First-principles data

InSb(100) [F4̄3m] covered by PbTe(100) [Fm3̄m]
functional: r2SCAN+rVV10
ideal work of separation: 0.678 J m-2
shortest interfacial contact distance: 3.15 angstrom
interface dipole Δ: -0.102 eV

Sc3RuSi3 [C2/m]
functional: r2SCAN
C46: -1.8 GPa

Bi2SnSe4 [R-3m]
functional: r2SCAN and r2SCAN+rVV10
high-frequency dielectric constant ε∞: 18.9
ionic dielectric constant ε_ion: 84.0
optical refractive index: 4.35
birefringence: 0.852
electronic zero-frequency reflectivity R(0): 0.392
electronic dipole polarizability: 40.7 Å³ per formula unit

GaAgZr₄ [No. 97]
functional: PBEsol
remark: without LO-TO splitting
top zone-centre optical mode: 267 1/cm

Zn₂Ca₆O [No. 14]
functional: r2SCAN
V/N: 27.4 Å^3/atom

MoAs [No. 63]
functional: HSE06
near-Fermi-level density of states (DOS, window half-width ≈ 0.2 eV): 0.756 states/eV per atom
average electron speed at the Fermi level: 4.602 10⁵ m/s

MgTi2 [I4/mmm]
functional: r2SCAN
Vzz(Mg): -1.62 ×10²¹ V/m²
quadrupole asymmetry parameter for magnesium: 0.00
absolute value of eQV_zz/h at the magnesium nucleus: 7.78 MHz
highest ν_NQR(Mg): 2.33 MHz
Vzz(Ti): -1.00 ×10²¹ V/m²
quadrupole asymmetry parameter for titanium: 0.00

Zn₈Pt [No. 139]
functional: r2SCAN
ρ: 9.434 g/cm^3
average nearest-neighbour interatomic distance: 2.697 angstrom
unit-cell edge length a: 8.169 angstrom
lattice parameter c: 3.788 angstrom
mean Zn-site bond distance (CN = 12): 2.708 angstrom

GaCuHf [No. 187]
functional: SevenNet-l3i5 (machine-learned potential)
lowest optical phonon frequency at Γ (imaginary shown as negative): 50.81 1/cm

Mn2ZnC [P4/nmm]
functional: r2SCAN
highest magnetic moment on any atom: 3.18 μB
spontaneous magnetization: 0.00 T
absolute spin polarisation at the Fermi level: 0.00 %
energy advantage of parallel spin alignment over the best alternative arrangement: -82 meV per magnetic atom

CuZr₃ [No. 63]
functional: r2SCAN
V/N: 20.4 Å^3/atom

Cr₂ScGeS₆ [No. 146]
functional: r2SCAN
absolute value of eQV_zz/h at the germanium nucleus: 4.18 MHz
highest ν_NQR(Ge): 0.696 MHz

vacancy-ordered double perovskite SnRb₂Cl₆ [No. 225], +2% uniaxial strain along [001], other dimensions held
functional: r2SCAN+D3(BJ)
lowest optical phonon frequency at Γ (imaginary shown as negative): 24.89 1/cm
relative permittivity εr (electronic contribution, averaged over directions): 2.774
directionally averaged long-wavelength refractive index: 1.666
signed birefringence (nε − nω): -0.001
measured: unstrained SnRb2Cl6 (Fm-3m): refractive index = 1.665 (powder, at 589 nm, grain immersion in white light)

Ga₃AgPd₄Sr₂ [No. 115]
functional: r2SCAN
N_4d(EF) of Sr in states/(eV·Sr atom): 0.42
N_4d(EF) of Pd in states/(eV·Pd atom): 0.25
N_4d(EF) of Ag in states/(eV·Ag atom): 0.058
N_4s(EF) of Ga in states/(eV·Ga atom): 0.073
N_4p(EF) of Ga in states/(eV·Ga atom): 0.65

Zn₈Sc₃Y [No. 156], neutral zinc vacancy defect (site 2 of 4), 36-atom cell
functional: HSE03
near-Fermi-level density of states (DOS, window half-width ≈ 0.4 eV): 0.625 states/eV per atom

ordered Mg₀.₂₅Zn₀.₇₅Se [No. 215]
functional: r2SCAN
lattice thermal conductivity along the a axis at 300 K from the Boltzmann transport equation with r2SCAN: 13.24 W m⁻¹ K⁻¹
r2SCAN lattice thermal conductivity κL in the b direction at 300 K from the phonon Boltzmann equation: 13.24 W m⁻¹ K⁻¹
lattice thermal conductivity along the c axis at 300 K (BTE, r2SCAN): 13.24 W m⁻¹ K⁻¹
phonon MFP at 50% of cumulative κL at 300 K from the Boltzmann transport equation with r2SCAN: 104.9 nm
direction-averaged phonon thermal conductivity of the isotopically pure crystal at 300 K from the Boltzmann transport equation with r2SCAN: 13.96 W m⁻¹ K⁻¹
r2SCAN BTE 4ph share of heat-carrying phonon scattering at T = 300 K: 15.6 %

Ca2Sc4As3O2 [I4/mmm]
functional: r2SCAN
density of states at the Fermi energy: 0.39 per eV per atom

Al₈NbHf₃ [No. 160], (0001)-oriented surface, terminated by 3 Al over Hf, Al and Nb
functional: r2SCAN
workfunction: 3.98 eV

HfSr₆O₈ [No. 225], (210)-oriented surface, terminated by Sr₂O₂ (out of Sr₄O₂) over O, from the bulk band edges
functional: HSE06
CBM depth below vacuum: 0.22 eV

monoclinic As2Se3 [P21/c]
functional: r2SCAN
fixed-lattice dE_CBM/dT at 300 K: -0.48 meV/K
fixed-lattice zero-point renormalisation of the conduction band edge: -63 meV
phonon-induced CBM shift at T = 300 K in a fixed cell: -166 meV

Rb2CdGeTe4 [I-42m]
functional: r2SCAN+rVV10
⟨q_Bader⟩(Rb): 0.78 e
⟨q_Bader⟩(Cd): 0.60 e
⟨q_Bader⟩(Ge): 0.47 e
⟨q_Bader⟩(Te): -0.66 e

NiAg3 [Pmmm]
functional: HSE06
theoretical band gap Eg: 0.00 eV

MnTiSb2O8 [Cmmm]
functional: r2SCAN+U
energy above the convex hull: 23 meV atom⁻¹
ρ: 5.73 g/cm^3
formation energy per atom including spin-orbit coupling: -2.139 eV per atom

Ga₉ZrY₂ [No. 123]
functional: r2SCAN
Vzz(Y): 1.39 ×10²¹ V/m²
quadrupole asymmetry parameter for yttrium: 0.00
Vzz(Zr): -3.27 ×10²¹ V/m²
quadrupole asymmetry parameter for zirconium: 0.00
absolute value of eQV_zz/h at the zirconium nucleus: 13.9 MHz
highest ν_NQR(Zr): 4.17 MHz